{"compound": "Sr₃GaAlSi₂", "space_group": "Imm2", "method": "DFT-r2SCAN", "daylight through a 10 nm film [%]": 29, "width of hyperbolic range [eV]": 0.45, "mean interband ε2 from 800 to 2500 nm": 7.6}
{"compound": "Rb₂AgNbS₄", "space_group": "Fddd", "system": "niobium-on-silver antisite defect (Nb_{Ag}), at the defect's most favorable μ limit", "method": "r2SCAN+rVV10 with HSE06 band edges", "formation energy with Fermi level at valence band top (charge +1) [eV]": 1.22, "formation energy with Fermi level at valence band top (charge 0) [eV]": 2.50, "formation energy with Fermi level at valence band top (charge -1) [eV]": 5.41, "formation energy with Fermi level at valence band top (charge -2) [eV]": 9.44}
{"compound": "LaNiGe", "space_group": "I41md", "system": "on the lattice of LaIrGe", "method": "revTPSS", "computed band gap [eV]": 0.00}
{"compound": "FePd₆", "space_group": "C2/m", "method": "DFT-r2SCAN", "mean Bader charge (Fe) [e]": 0.87, "mean Bader charge (Pd) [e]": -0.15}
{"compound": "LaY2Ir2PtZn3", "space_group": "Amm2", "method": "DFT-r2SCAN", "volume [Å³/atom]": 19.7}
{"compound": "MgAu₂Al₂", "space_group": "Pmmn", "method": "DFT-r2SCAN", "width of hyperbolic range [eV]": 0.00, "mean interband ε2 from 800 to 2500 nm": 24}
{"compound": "L10 NiFe", "space_group": "P4/mmm", "system": "+1% biaxial strain in the (110) plane", "measured": "unstrained NiFe (alloy, Fm-3m): saturation moment per atom 1.64 μB (magnetic induction)", "method": "DFT-HSE06", "remark": "doubtful: it relaxed to a cell whose proportions differ from the given one's by over 8%", "magnetic moment [μB/atom]": 2.06}
{"compound": "Y2NiCoO6", "space_group": "P21/c", "method": "r2SCAN+U", "effective density of valence states at 300 K [per cm³]": 2.8e+19, "distance to the next valence band of its spin [eV]": 0.00, "distance to the valence top of the other spin [eV]": 0.48}